Within DFT (r2SCAN), RbKAl2Sn2 (space group P4mm, tetragonal) is found to have a zz component of the Rb electric-field-gradient tensor in its principal axis system of 0.15 ×10²¹ V/m², a Rb quadrupolar asymmetry parameter ηQ of 0.00, a magnitude of e²qQ/h at the Rb site of 0.485 MHz, a Rb NQR frequency ν_NQR (highest line) of 0.243 MHz, a zz component of the K electric-field-gradient tensor in its principal axis system of 1.02 ×10²¹ V/m² and a K quadrupolar asymmetry parameter ηQ of 0.00.

Within DFT (r2SCAN), LaPtGaO6 (space group P312, trigonal) is found to have a theoretical density of 6.896 g/cm^3, a mean NN distance of 2.008 Å, an a of 5.180 Å, a unit-cell edge length c of 5.179 Å and an average nearest-neighbor distance at the 6-coordinate Ga site of 1.982 Å.

Within DFT (r2SCAN), Sc3PdPtIn3 (space group P-6, hexagonal) is found to have a closest Sc–Pt contact distance of 2.76 Å, a closest Sc–Pd contact distance of 2.84 Å and a closest Pd–In contact distance of 2.90 Å.

Holes in Zr3WN6 (space group Cmc21, orthorhombic) was studied in r2SCAN + spin-orbit coupling, where its Seebeck coefficient α for a doping density of 1e+18/cm³ at 600 K equals 734 μV/K, its Seebeck coefficient α for a doping density of 1e+19/cm³ at 600 K equals 536 μV/K, its Seebeck coefficient α for a doping density of 1e+20/cm³ at 600 K equals 338 μV/K and its Seebeck coefficient α for a doping density of 1e+21/cm³ at 600 K equals 151 μV/K.

Within DFT (r2SCAN), DyTiSi (space group P4/nmm, tetragonal) is found to have a mean Dy Bader volume of 18.7 Å³, a mean Ti Bader volume of 13.5 Å³ and a mean Si Bader volume of 29.3 Å³.

Within r2SCAN with HSE06's opening, a-SiO2/largely crystalline HfO2 with a layer of (Th,Ge)Ox, Th:Ge = 75:25 (remark: a learned potential made the glass) is found to have a theoretical slab band gap of 5.038 eV.

AgInTe2 (space group I-42d, tetragonal) (-0.5% biaxial strain in the (100) plane) was studied in hybrid DFT (HSE06), where its unit-cell edge length c equals 12.77 Å, its theoretical density equals 5.823 g/cm^3, its mean NN distance equals 2.807 Å, its shortest Te–neighbor distance in the first coordination shell equals 2.806 Å, its distance from tellurium to the furthest atom in its first coordination sphere equals 2.810 Å and its out-of-plane strain ε⊥ for the (100) orientation equals 0.647 %. Measurements on unstrained AgInTe2 (chalcopyrite, I-42d) find a = 6.419, c = 12.58 Å and a density of 6.12 g/cm³ (X-ray).

Magnesium incorporated on the lithium sublattice (Mg_{Li}) in LiTiF5 (space group C2/c, monoclinic) was studied in r2SCAN with HSE06 band edges (remark: further charges may be stable), where its no-phonon line energy for hole trapping by the defect in charge state 0 equals 4.34 eV, its lattice relaxation energy for hole capture by the 0 charge state equals 1.57 eV, its mean phonon energy Eph for capture of a hole by the 0 charge state equals 70 meV, its lower-bound Huang-Rhys factor for capture of a hole by the defect with charge 0 equals 22.5, its classical barrier for nonradiative hole capture in charge state 0 equals 1.22 eV and its emission peak energy for radiative hole capture in charge state 0 equals 2.77 eV.

Within r2SCAN with HSE06 band edges, a strontium-on-calcium antisite defect (Sr_{Ca}) in ordered Sr0.5Ca0.5F2 (space group R-3m, rhombohedral) (in the growth that favours it most) is found to have a formation energy E_f of the defect with charge 0 for a Fermi level at the top of the valence band of 0.01 eV.

Within hybrid DFT (HSE06), NiIrPt4Al8 (space group P2/m) is found to have a formation enthalpy of -1.1 eV/atom.

Within r2SCAN+rVV10, Rb6Sn2S7 (space group P212121, orthorhombic) is found to have a Pugh's ratio B/G of 2.18, a longitudinal sound velocity of 3.10 km s⁻¹, a transverse speed of sound of 1.65 km s⁻¹, a mean sound velocity vm of 1.85 km s⁻¹, a T_Debye of 172 K and a glass limit of κ_lat of 0.35 W/(m·K).

Within an optimally tuned hybrid with spin-orbit coupling, Na2Nb4O11 (space group Cc, monoclinic) is found to have a theoretical band gap of 4.6 eV. Experiment gives Na2Nb4O11 (C2/c) a band gap of 3.6 eV (powder).

SrGa4O7 (space group C2/c, monoclinic) (+0.75% uniaxial strain along [010]) was studied in DFT (r2SCAN), where its ΔE vs. the undeformed cell equals 0.301 meV per atom and its uniaxial stress (+ tensile, − compressive) equals 0.912 GPa.

Within r2SCAN+rVV10, AgInGa2Br8 (space group P-3, trigonal) is found to have a zz component of the Ag electric-field-gradient tensor in its principal axis system of -1.43 ×10²¹ V/m², an Ag quadrupolar asymmetry parameter ηQ of 0.00, a zz component of the In electric-field-gradient tensor in its principal axis system of -0.115 ×10²¹ V/m², an In quadrupolar asymmetry parameter ηQ of 0.00, a magnitude of e²qQ/h at the In site of 2.16 MHz and an In NQR frequency ν_NQR (highest line) of 0.359 MHz.

Within r2SCAN+rVV10, 3C-GeC is found to have a theoretical density of 5.93 g/cm^3 and an energy of cohesion of 5.55 eV/atom.

Within r2SCAN+U, AcFeTcO6 (space group P312, trigonal) is found to have a closest Tc–O contact distance of 1.91 Å, a closest Fe–O contact distance of 2.00 Å and a closest Ac–O contact distance of 2.54 Å.

Fe6CoPt (space group Pm-3, cubic) (double counting: fixed, bands: r2scan, kelvin: 600) was studied in r2SCAN+DMFT at 600 K with a fixed double counting, paramagnetic, where its paramagnetic DMFT band gap equals 0.0 eV, its largest screened local moment along one axis from paramagnetic DMFT equals 1.96 μ_B and its largest single-axis instantaneous local moment from dynamical mean-field theory equals 2.47 μ_B.

Within DFT (r2SCAN), interstitial nitrogen (N_{i}) in La20Al20O60 glass (mean over sites) (remark: the same calculation in HSE06 failed its lab check; a learned potential made the glass) is found to have a charge-state transition level (0/3-) referenced to the VBM of 2.13 eV.

Within optB88-vdW, IrRh3Cu3 (0001) (space group P63/m, hexagonal) (6.5 Å film) is found to have an E_vac − EF of 5.3 eV.

Fr2S2O7 (space group P-1) was studied in DFT (r2SCAN), where its E_above_hull equals 0.0 meV per atom, its theoretical density equals 4.59 g/cm^3 and its formation enthalpy with spin-orbit coupling equals -1.776 eV/atom.

Y2Cu16Al (space group R3m, rhombohedral) was studied in DFT (r2SCAN), where its theoretical density equals 7.88 g/cm^3, its ΔE vs. competing phases equals 18 meV per atom, its energy of cohesion equals 4.05 eV/atom and its electronic DOS g(EF) equals 0.48 per eV per atom.

Rb2K2F5 (space group Cmce) was studied in DFT (r2SCAN), where its Js equals 0.067 T and its spin polarization P at the Fermi energy equals -100 %.

CaZnPb (space group P63mc, hexagonal) was studied in DFT (r2SCAN), where its closest Zn–Pb contact distance equals 2.83 Å and its closest Ca–Zn contact distance equals 3.08 Å.

Sr2Rh3PtSb4 (space group P-4m2) was studied in DFT (r2SCAN), where its avg. Bader charge (Sr) equals 1.42 e, its avg. Bader charge (Rh) equals -0.78 e, its avg. Bader charge (Pt) equals -0.96 e and its avg. Bader charge (Sb) equals 0.11 e.

Cu2GaAlS4 (space group I-4, tetragonal) was studied in DFT (r2SCAN), where its closest Al–S contact distance equals 2.27 Å, its closest Ga–S contact distance equals 2.29 Å and its closest Cu–S contact distance equals 2.30 Å.

Cs2SeBr6 (space group Fm-3m, cubic) was studied in r2SCAN+rVV10, where its cell volume per atom equals 34 Å³/atom.

Sr2Zn3Al (space group Cm) was studied in DFT (r2SCAN), where its D(EF) equals 0.46 per eV per atom.

Within DFT (r2SCAN), Sc6SiBi2 (space group P-62m, hexagonal) is found to have a perceptual lightness L* of 70, an a* (CIELAB colour) of 5, a b* value of -2 and a chroma C* of 5.

The (001) surface of MgPd5Te (space group P4/mmm) was studied in DFT (r2SCAN), where its surface formation energy equals 1.0 J/m2.

Within DFT (r2SCAN), FeGa2Se4 (space group P-42m, tetragonal) is found to have a modulus of rigidity of 26.4 GPa, a Young's modulus of elasticity of 66.8 GPa, a Poisson's ratio of 0.26, a theoretical density of 5.00 g/cm^3, an incompressibility K of 47.1 GPa and a universal elastic anisotropy index of 1.1.

Ca2Rh4GeAs3 (space group P-4m2, tetragonal) was studied in DFT (r2SCAN), where its ε2 at 0.5 eV excluding the intraband (Drude) term equals 61, its ε2 at 0.75 eV excluding the intraband (Drude) term equals 57, its ε2 at 1 eV excluding the intraband (Drude) term equals 37, its ε2 at 1.25 eV excluding the intraband (Drude) term equals 30, its ε2 at 1.5 eV excluding the intraband (Drude) term equals 21 and its ε2 at 2 eV excluding the intraband (Drude) term equals 11.

Within r2SCAN + spin-orbit coupling, chalcopyrite ZnSiAs2 is found to have a σ/τ (undoped, 900 K) of 0.0018 ×10¹⁸ per Ω m s.